r2SCAN+U run on KSr23Ni24O72 in Cm, no spin finished: volume = 12.1 Å³/atom
r2SCAN meta-GGA run on Fe3AlC in R-3m finished: volume = 11.1 Å³/atom
r2SCAN+rVV10 run on Ni2Pd2In5Bi in P3m1 finished: volume = 19.4 Å³/atom
r2SCAN+U run on MnFe2IrO6 in R32 finished: volume = 10.5 Å³/atom
PET-OMAD-S (machine-learned potential) run on TiMo2Si2C5 in R3m, +1% biaxial strain in the (0001) plane finished: volume = 11.8 Å³/atom
r2SCAN+U run on MnGe2F6 in P2_1/c finished: volume = 16.6 Å³/atom
DFT-LDA run on Rb2BaSiO4 in C2/m finished: volume = 17.9 Å³/atom
DFT-LDA run on Cu2NbSi in Cmcm finished: volume = 12.8 Å³/atom
MACE-MPA-0+D3(BJ) (machine-learned potential) run on CsCN4O2 in P-1 finished: volume = 15.7 Å³/atom [expt.: volume = 15.01 Å³/atom (153 K, diffraction)]
r2SCAN meta-GGA run on Au4Cd3Zn in Im-3m finished: volume = 18.1 Å³/atom
r2SCAN meta-GGA run on Cu2Sb-type MnAlGe in P4/nmm finished: volume = 14.8 Å³/atom [expt.: volume = 15.15 Å³/atom (diffraction)]
DFT (PBEsol) run on Li2O in Pnma, -1.5% biaxial strain in the (100) plane finished: volume = 7.4 Å³/atom [expt.: unstrained Li2O (Fm-3m): volume = 8.23 Å³/atom (diffraction)]
r2SCAN meta-GGA run on Ti3Ni2Zn3 in R-3m finished: volume = 13.8 Å³/atom
vdW-DF2 run on C16H22Br6F2P2Sn in P-1 finished: volume = 14.2 Å³/atom
r2SCAN+rVV10 run on K2Ag2HfS4 in C222 finished: volume = 25.7 Å³/atom
r2SCAN+U run on Fe2Pd(P2O7)2 in P2_1/c finished: volume = 13.2 Å³/atom